Compound & Symmetry & Case & Functional & Remark & Result & measured \\
\hline
Sr2CaAu & Pnma & - & r2SCAN & - & formation energy -0.46 eV/atom & - \\
NiLa4I3 & P-6m2 & - & r2SCAN & - & ρ 6.44 g/cc; atomisation energy per atom 3.99 eV/atom; density of states at the Fermi level 0.48 per eV per atom & - \\
CdO & I4/m & (100) surface, 9.0 Å film & HSE06 & - & γ_surf 0.48 J m⁻² & CdO (Fm-3m): mean surface energy = 0.5 J/m² (rough surface enthalpy from heat of dissolution of powder, heat of solution calorimetry) \\
K2TlRh3F12 & R-3m & - & r2SCAN & - & number of electrons in occupied 4d states per Rh atom 7.1; band center ε_4d − E_VBM of occupied Rh states -2.24 eV; number of electrons in occupied 2p states per F atom 5.6; band center ε_2p − E_VBM of occupied F states -4.49 eV & - \\
epsilon-TaN & P-62m & - & r²SCAN, with independent particles & - & extinction coefficient k of the film at 365 nm 2.25; film n at 365 nm 3.48 & - \\
TcV & Pm-3m & (110)-oriented surface, d_slab = 8.5 Å & HSE06 & doubtful: it includes the strain energy of another functional's geometry & γ_surf 3.47 J m⁻² & - \\
In3NiCu & P3m1 & - & r2SCAN & - & volume per atom 18.2 A^3/atom & - \\
PaMgSr2S5 & Cmc21 & - & r²SCAN shifted to the HSE06 gap & - & long-wavelength refractive index 2.21; electronic dielectric constant 4.90; index of refraction at 589 nm 2.29; long-wavelength Δn 0.062; birefringence Δn at 589 nm 0.107; lowest photon energy with direct absorption coefficient α_dir ≥ 1 μm⁻¹ 1.95 eV & - \\
CaB4O7 & Pmn21 & O self-interstitial (O_i) & DD-RSH-CAM & - & charge-state transition level (1+/0) referenced to the VBM 2.49 eV; charge-state transition level (1+/0) under the CBM 8.55 eV; charge-state transition level (0/1-) referenced to the VBM 5.51 eV; charge-state transition level (0/1-) under the CBM 5.52 eV; charge-state transition level (1-/2-) referenced to the VBM 6.06 eV; charge-state transition level (1-/2-) under the CBM 4.97 eV & - \\
Pt3MoW & C2/m & - & r2SCAN & - & distance between the nearest molybdenum and platinum atoms 2.69 angstrom; nearest-neighbour spacing d(Pt–Pt) 2.70 angstrom; distance between the nearest tungsten and platinum atoms 2.74 angstrom & - \\
C12H24B2F8Na5NdO21 & R32 & - & r²SCAN+rVV10 & - & ρ 2.17 g/cc & - \\
Hf3C2P & P63/mmc & - & r2SCAN & - & average imaginary part of the interband relative permittivity (800–2500 nm) 8.1 & - \\
Cu2Pd3Sr & P6/mmm & - & r2SCAN & - & Im ε_inter at ħω = 3 eV 10; Im ε_inter at ħω = 5 eV 4.7 & - \\
TiAl3-type InPd3 & - & Lu-for-Pd substitution (LuPd) (site 1 of 2), 16.7% Lu-doped & PBEsol+DMFT & - & long-time d-shell moment in the paramagnet (maximum over sites) 0.014 μB; maximum instantaneous local moment of a d shell 0.701 μB & - \\
HfNi2Si2 deposited on ZnS(001) & - & - & r2SCAN & - & interface energy per unit area 0.19 J m⁻² & - \\
YZrGe & P4/nmm & - & r2SCAN & - & reflectance at 450 nm 48 %; reflectance at 550 nm 48 %; reflectance at 633 nm 44 %; reflectance at 650 nm 44 % & - \\
GaScZnO4 & P2/m & - & r2SCAN & - & static k value 17.7 & - \\
Zn4HfSc & F-43m & - & r2SCAN & - & Im ε_inter at ħω = 0.5 eV 66; Im ε_inter at ħω = 0.75 eV 58; Im ε_inter at ħω = 1 eV 46; Im ε_inter at ħω = 1.25 eV 36; Im ε_inter at ħω = 1.5 eV 30; Im ε_inter at ħω = 2 eV 15 & - \\
ScNbFeAl3 & R-3m & (10-11) surface & r2SCAN & - & γ_surf 1.82 J m⁻² & - \\
SnSe2 & P21/c & - & r²SCAN+rVV10 & - & formation energy -0.36 eV/atom & SnSe2 (P-3m1): formation enthalpy = -0.41919 eV/atom \\
Ba3In2P4 & C2/c & C on P's site, site 8f at 0.16 0.09 0.57, in the growth that favours it most & r²SCAN+rVV10 with HSE06 band edges & - & formation energy in the +3 charge state with the Fermi level at the valence band maximum 3.06 eV; formation energy in the +2 charge state with the Fermi level at the valence band maximum 3.04 eV; formation energy in the 0 charge state with the Fermi level at the valence band maximum 3.32 eV; formation energy in the -1 charge state with the Fermi level at the valence band maximum 3.87 eV & - \\
CrLi3Cl6 & R-3 & - & r²SCAN+U & - & E_above_hull 43 meV/atom; ρ 2.34 g/cc & - \\
HfTa5C6 & C2/m & - & r2SCAN & - & Drude plasma energy ħΩ_p 6.74 eV; root mean square (RMS) electron velocity on the Fermi surface 8.34 ×10⁵ m/s; ρλ 9.32 ×10⁻¹⁶ Ω m²; ωp,min 6.37 eV; ħω_p (max) 6.92 eV; ρλ product along the best axis 8.79 ×10⁻¹⁶ Ω m² & - \\
PtK4Rb4 & I4/m & (310)-oriented surface & r2SCAN & perhaps lowered by a distortion & γ_surf 0.10 J m⁻² & - \\
In2Li2GeS6 & Cc & - & vdW-DF-cx & - & volume per atom 22.3 A^3/atom & volume = 22.29 Å³/atom (296 K, diffraction) \\
Zr3Fe2In3 & P-62m & - & r2SCAN & - & Zr 4d contribution to N(EF) in states per eV per Zr atom 0.47; Fe 3d contribution to N(EF) in states per eV per Fe atom 0.46; In 5s contribution to N(EF) in states per eV per In atom 0.022; In 5p contribution to N(EF) in states per eV per In atom 0.18 & - \\
AgCu3 & Pmmm & - & r2SCAN & - & Drude plasma energy ħΩ_p 8.49 eV; root mean square (RMS) electron velocity on the Fermi surface 11.5 ×10⁵ m/s; ρλ 8.06 ×10⁻¹⁶ Ω m²; ωp,min 8.24 eV; ħω_p (max) 8.69 eV; ρλ product along the best axis 7.76 ×10⁻¹⁶ Ω m² & - \\
ZnFe2Sc3 & P4/mmm & - & r2SCAN & - & reflectance at 450 nm 42 %; reflectance at 550 nm 45 %; reflectance at 633 nm 51 %; reflectance at 650 nm 51 % & - \\
HgCu2GeSeS3 & Cm & electrons & HSE06+SOC & - & largest ratio of power factor to scattering time at 600 K with a thermopower of at least 100 μV/K in magnitude 3.8 ×10¹⁰ W/(m K² s); largest ratio of power factor to scattering time at 900 K with a thermopower of at least 100 μV/K in magnitude 9.9 ×10¹⁰ W/(m K² s) & - \\
TlLaCdSe3 & Cmcm & - & r²SCAN+rVV10 & - & E_above_hull 43 meV/atom; atomisation energy per atom 3.97 eV/atom; ρ 6.45 g/cc; formation energy per atom including spin-orbit coupling -1.269 eV/atom & - \\
Co4Fe2CGe2 & I4/mmm & - & PBEsol+DMFT & - & long-time d-shell moment in the paramagnet (maximum over sites) 0.606 μB; maximum instantaneous local moment of a d shell 1.835 μB; quasiparticle mass enhancement factor m*/mb 1.665 & - \\
Sc6YSe8 & Fm-3m & - & r2SCAN & - & bulk elastic modulus 76 GPa & - \\